DFT results

With SCAN+rVV10, we obtain for Pb₂TiTaO₆ (space group P4/mmm) a formation energy per atom of -2.46 eV atom⁻¹.
Calculations on KZnBe₃F₉ (space group P6̄c2) (300 K) with DFT-r2SCAN yield a phononic part of the thermal conductivity of 1.4 W/(m·K), an isotopically pure lattice thermal conductivity of 1.4 W/(m·K), a κ_ph with boundary scattering for 100 nm grains of 1.2 W/(m·K), a lattice thermal diffusivity (D_lat) of 0.56 mm²/s, an isochoric heat capacity per unit volume of 2.40 MJ/(m³ K) and a heat-capacity-weighted anharmonic linewidth-to-frequency ratio in percent of 6.1.
Calculations on BaNiSb₂ (space group Fmm2) with r²SCAN+rVV10 yield a Bader partial charge averaged over Ba sites of 1.26 e, a Bader partial charge averaged over Ni sites of -0.22 e and a Bader partial charge averaged over Sb sites of -0.52 e.
Calculations on a-As₀.₂₈Se₀.₂₁S₀.₅₁ with r²SCAN+rVV10 (remark: a learned potential made the glass) yield a constant-volume specific heat (harmonic approximation, 100 K) of 0.274 J/g·K, a constant-volume specific heat (harmonic approximation, 150 K) of 0.342 J/g·K, a constant-volume specific heat (harmonic approximation, 200 K) of 0.383 J/g·K, a constant-volume specific heat (harmonic approximation, 250 K) of 0.407 J/g·K, a constant-volume specific heat (harmonic approximation, 300 K) of 0.422 J/g·K and a constant-volume specific heat (harmonic approximation, 400 K) of 0.438 J/g·K.
With r²SCAN+rVV10, we obtain for CaTmAgTe3 (space group P21/m) an electron density-of-states effective mass of 0.46 m0, a N_c at 300 K of 7.8e+18 cm^-3, an energy of the next conduction band above the lowest one of 0.28 eV, an effective mass of holes of 0.42 m0, a m_dh* of 0.69 m0 and an effective valence band density of states (300 K) of 1.4e+19 cm^-3.
Calculations on ScPt₃Ge₂ (space group C2/m) with DFT-r2SCAN yield a first-neighbor distance r(Pt–Ge) of 2.36 Å, a first-neighbor distance r(Sc–Pt) of 2.84 Å and a first-neighbor distance r(Sc–Ge) of 2.92 Å.
With DFT-r2SCAN, we obtain for YSnF₇ (space group P2₁/c) an electric field gradient (EFG) V_zz at yttrium nuclei of -4.07 ×10²¹ V/m², an EFG asymmetry (Y) of 0.40, an electric field gradient (EFG) V_zz at tin nuclei of -1.63 ×10²¹ V/m² and an EFG asymmetry (Sn) of 0.32.
With DFT-r2SCAN, we obtain for Nb₂Ni₃Ru₃ (space group Pmmm) a reflectance trough wavelength of 410 nm and a reflectivity at the dip wavelength of 61 %.
With DFT-r2SCAN, we obtain for TiCoRhPt (space group Pmmm) a Fermi-level density of states g(E_F) in the presence of SOC of 0.43 per eV per atom and a cohesive energy per atom with spin-orbit coupling (SOC) of 5.60 eV atom⁻¹.
Calculations on TiPdCuAu (space group I4̄m2) with DFT-r2SCAN yield a near-Fermi-level density of states (DOS, window half-width ≈ 0.2 eV) of 0.529 states/eV per atom, a mean magnitude of the group velocity on the Fermi surface of 3.421 10⁵ m/s, an electron spin polarization in an energy window around E_F of 41.84 %, a maximum local spin moment of 0.475 Bohr magnetons, a directionally averaged bare plasma frequency of 4.009 eV and an in-plane Drude plasma frequency of 4.589 eV.
With r²SCAN with HSE06's shift, we obtain for a-Si-N-H-C (27 at.% N, 21 at.% H and 9 at.% C, balance Si, 2.401 g/cc) (remark: a learned potential made the glass; this method failed a lab check: refractive index) a refractive index n at λ = 633 nm of 2.512.
With DFT-r2SCAN, we obtain for Tb₃ReB₇ (space group Cmcm) a reflectivity (450 nm) of 37 %, a reflectivity (550 nm) of 42 %, a reflectivity (633 nm) of 41 % and a reflectivity (650 nm) of 41 %.
With DFT-r2SCAN, we obtain for Cu2C3N3H3I2 (space group Cmc21) a C44 of 11.6 GPa, a C55 of 7.9 GPa and a C66 of 9.1 GPa.
With AFQMC on the volume (against r²SCAN), we obtain for LiCaAs (space group Pnma) an AFQMC volume correction of 0.3 %.
With DFT-PBEsol, we obtain for NpIr₂Ge₂ (space group I4/mmm) (remark: without LO-TO splitting) a highest-frequency Γ mode without LO–TO splitting of 295 cm⁻¹.
Calculations on SnN₂Se₂ (space group C2/m) with r²SCAN+rVV10 yield a distance to the convex hull of 16 meV atom⁻¹, a cohesive energy of 3.96 eV atom⁻¹, a ρ_calc of 4.10 g/cm³ and an E_form (SOC) of -0.266 eV atom⁻¹.
Calculations on Lu₅Ru₂O₁₂ (space group C2/m) with DFT-r2SCAN yield a pressure coefficient of the band gap dE_g/dP of 1.5 meV/GPa, a theoretical dE_g/d ln V of -0.27 eV, a theoretical direct band gap deformation potential ∂E_g,dir/∂ln V of -0.29 eV, a relative change in magnetic moment per unit volumetric strain, (dM/M)/(dV/V) of 0.26 and a bulk modulus B of 183 GPa.
With DFT-r2SCAN, we obtain for the (110) surface of MnPdAl2 (space group P4/mmm) (6.0 Å film) a total magnetic moment per atom of 0.86 μB/atom.
With DFT-r2SCAN, we obtain for the (001) surface of melilite-type Ba₂MnSi₂O₇ a surface formation energy of 0.95 J/m2.
Calculations on C₁₂H₁₂N₂Te₂ (space group P1̄) (under 3 GPa) with r²SCAN+D3(BJ) (remark: doubtful: the cell isn't fully relaxed) yield a theoretical lowest direct bandgap of 1.357 eV.
Calculations on substitutional Al on the Si site (Al_Si) in SrTiSiO₅ (space group C2/c) (at the defect's most favorable μ limit) with r²SCAN with HSE06 band edges yield a formation energy at the VBM for charge state +3 of -0.86 eV, a formation energy at the VBM for charge state +1 of 1.36 eV, a formation energy at the VBM for charge state 0 of 1.86 eV and a formation energy at the VBM for charge state -1 of 2.94 eV.
Calculations on SiO₂ (space group C222) with DFT-r2SCAN yield an incompressibility of 21 GPa. Experimentally, SiO2 (rutile type, P42/mnm) has a bulk modulus of 313 GPa (single crystal, single-crystal XRD compression).
With DFT-r2SCAN, we obtain for Y₄GaAlO (space group Cmcm) a cell volume per atom of 23.6 Å3/atom.
Calculations on Cd3Hg3Se2TeS3 (space group Cm) with DFT-PBEsol yield a formation energy per atom of -0.36 eV atom⁻¹.